Formula & Space group & System & Theory & Remark & Result & measured \\
\hline
Cu$_{3}$Fe$_{2}$O$_{8}$ & No. 160 & - & r²SCAN & - & max. atomic moment 3.52 Bohr magnetons; net magnetization 0.26 T; magnitude of the spin polarisation P at the Fermi energy 100 %; energetic preference for ferromagnetism over the lowest-lying alternative ordering -107 meV per magnetic atom & - \\
KUS$_{2}$ & No. 166 & - & r2SCAN+rVV10 & - & enthalpy of formation -1.78 eV atom⁻¹ & - \\
lithium bismuthate & No. 148 & (0001) facet & HSE06, with the vacuum from r2SCAN+rVV10 & - & E$_{vac}$ − E$_{VBM}$ (HSE06) 8.18 eV; electron affinity χ of the lowest-energy surface calculated with HSE06 5.51 eV & - \\
Ge$_{2}$PoI$_{2}$ & No. 160 & - & r2SCAN+rVV10 & without LO-TO splitting & highest-frequency Γ mode without LO–TO splitting 194 cm⁻¹ & - \\
InGaPAs & No. 160 & (11$\bar{2}$0) facet, 6.2 Å film & PET-OMat-S (machine-learned potential) & - & surface energy 0.59 J m⁻² & - \\
K$_{2}$PdCl$_{2}$F$_{2}$ & No. 65 & - & r²SCAN & - & volume per atom 22.0 Å³/atom & - \\
fluorite-type PtGa$_{2}$ & - & - & rSCAN & - & volume per atom 17.4 Å³/atom & volume = 17.21 Å³/atom (diffraction) \\
WSSe & No. 160 & nanosheet, 1 layer & PBE+D3(BJ) & - & calculated band gap E$_{g}$ 1.79 eV & WSSe (R3m): optical gap = 1.77 eV (film, 1 layer, 295 K, micro-photoluminescence peak) \\